Computed values

LuSbO3 in R3m by r2SCAN+rVV10 → mean atomic volume 16.5 Å³ per atom
Sm2Cu2Cd in P4/mbm by DFT (r2SCAN) → mean atomic volume 22.0 Å³ per atom
NH3Br in Cm by rev-vdW-DF2 → mean atomic volume 17.8 Å³ per atom
Ba2ZnF6 in I4/mmm by DFT (r2SCAN) → mean atomic volume 15.1 Å³ per atom
K in Im-3m by PET-OMAD-S (machine-learned potential) → mean atomic volume 70.6 Å³ per atom; vs lab value: volume 71.77 Å³/atom (66 K, diffraction)
Li3VO4 (trilithium vanadate) in I-42m by DFT (r2SCAN) → mean atomic volume 10.5 Å³ per atom; vs lab value: Li3VO4 (Pmn21): volume 10.65 Å³/atom (diffraction)
MgAu in R-3m by DFT-PBEsol → mean atomic volume 18.5 Å³ per atom; vs lab value: MgAu (Pm-3m): volume 17.31 Å³/atom (diffraction)
BaAlGe in I41md by DFT-PBEsol → mean atomic volume 27.1 Å³ per atom
Cd4S3Se in P-43m by Stillinger-Weber (force field) → mean atomic volume 25.5 Å³ per atom
CrB-type CaSi in Cmcm by PET-OMat-S (machine-learned potential) → mean atomic volume 23.8 Å³ per atom; vs lab value: volume 24.22 Å³/atom (diffraction)
Dy2Ga7Ge5 in P1 by DFT (r2SCAN) → mean atomic volume 22.4 Å³ per atom
CsCl-type LuAu, +3% biaxial strain parallel to (001) by CHGNet 0.3.0 (machine-learned potential) → mean atomic volume 22.4 Å³ per atom; vs lab value: unstrained LuAu (Pm-3m): volume 21.35 Å³/atom (diffraction)
MnCrO4 (manganese(II) chromate) in Pca21 by r2SCANh → mean atomic volume 9.6 Å³ per atom; vs lab value: MnCrO4 (Cmcm): volume 12.84 Å³/atom (298 K, diffraction)
Ba7O4I6 in C2/m by r2SCAN+rVV10 → mean atomic volume 35.7 Å³ per atom
KVO3 (potassium vanadium trioxide) in R-3 by r2SCAN+U → mean atomic volume 13.6 Å³ per atom; vs lab value: KVO3 (Pbcm): volume 15.87 Å³/atom (diffraction)
ScRu5Si4 in C2/m by DFT (r2SCAN) → mean atomic volume 12.9 Å³ per atom
Si2H2BrCl in Pm by optB86b-vdW → mean atomic volume 21.5 Å³ per atom
ZrCu2In in Fm-3m by DFT (LDA) → mean atomic volume 15.4 Å³ per atom; vs lab value: volume 16.15 Å³/atom (diffraction)
Na3AgTe2 in R-3c by DFT (r2SCAN) → mean atomic volume 31.5 Å³ per atom
Lu (lutecium) in P63/mmc by PET-OMat-S (machine-learned potential) → mean atomic volume 29.5 Å³ per atom; vs lab value: volume 29.50 Å³/atom (diffraction)
Zr2GeSiS2 in P-4m2 by BLYP → mean atomic volume 18.6 Å³ per atom
zinc blende aluminum monophosphide by r2SCAN+D4 → mean atomic volume 20.3 Å³ per atom
RbLaSe2 in R-3m by r2SCAN+rVV10 → mean atomic volume 33.7 Å³ per atom; vs lab value: volume 33.60 Å³/atom (153 K, diffraction)
CuMg3O4 in I4/mcm by DFT (r2SCAN) → mean atomic volume 9.3 Å³ per atom
rock salt lutetium monosulfide in Fm-3m by DFT-PBEsol → mean atomic volume 18.8 Å³ per atom; vs lab value: volume 18.85 Å³/atom (diffraction)
Na3OCl in Pm-3m by PET-MAD-S 1.6 (machine-learned potential) → mean atomic volume 17.7 Å³ per atom; vs lab value: volume 18.18 Å³/atom (diffraction)
HfNiSi in F-43m, at 4 GPa by DFT (r2SCAN) → mean atomic volume 15.6 Å³ per atom
RbNaTe in P4/nmm by HSE06+D3 → mean atomic volume 34.3 Å³ per atom
CoPdP in P4/nmm by DFT-PBE → mean atomic volume 12.7 Å³ per atom
Mo4Ni3Al5B4 in I-4m2 by DFT (r2SCAN) → mean atomic volume 11.5 Å³ per atom
quadruple perovskite CaCu3Mn4O12 in Im-3 by r2SCAN+U → mean atomic volume 9.3 Å³ per atom; vs lab value: volume 9.49 Å³/atom (diffraction)
MgCo2NiB2 in P6222 by DFT (r2SCAN) → mean atomic volume 9.7 Å³ per atom